Simulation summary

At the PBEsol+DMFT at 600 K level, cubic iron mononitride in F-43m (double counting: following, kelvin: 600) shows a magnetic ions' share of the states at the poorer edge of the gap by DMFT, taken as 0 if there is no gap or a wide band sets it of 58 %.
According to HSE06, on the structure from r²SCANh, of the electrons alone, at long wavelengths, rhombohedral K2Mg(TeO3)2 in R-3m has a refractive index in HSE06 of 1.734 and a birefringence in HSE06 of 0.189.
According to HSE06 hybrid DFT, rhombohedral Ca3Ta4O12F2 in R-3m (remark: without LO-TO splitting) has a highest zone-center phonon of 923 cm-1.
According to r²SCAN+rVV10, rhombohedral lithium silver iodide Li4AgI5 in R3m has a formation energy of -1.06 eV/atom.
According to DFT (PBE), tetragonal Mo2Al3 intermetallic in I4/mmm (using the Ru2Al3 cell parameters) has a calculated band gap of 0.00 eV.
According to r²SCAN+rVV10, tetragonal rubidium aluminate in I-42d has a highest vibration at Γ, without the longitudinal shift of 892 cm⁻¹, a strongest Raman line between 120 and 400 cm⁻¹ of 234 cm⁻¹, a scattering efficiency of the strongest Raman line between 120 and 400 cm⁻¹ of 10.3 10⁻⁹ per cm and steradian, a scattering efficiency of all the Raman lines between 120 and 400 cm⁻¹, longitudinal ones aside of 11.3 10⁻⁹ per cm and steradian and a share of the strongest Raman line between 120 and 400 cm⁻¹ in the spectrum's area of 55 %.
Measurements on RuO2 (P42/mnm) find a resistivity of 35.2 μΩ cm (295 K). According to DFT (PBEsol), rutile ruthenium oxide has a resistivity at 300 K of 39.6 μΩ cm.
At the MEAM (force field) level, cubic vanadium metal in Im-3m ((110) biaxial strain, ε = +0.75%) shows an energy relative to the unstrained cell of 0.994 meV/atom and a mean in-plane stress, positive in tension of 1.517 GPa.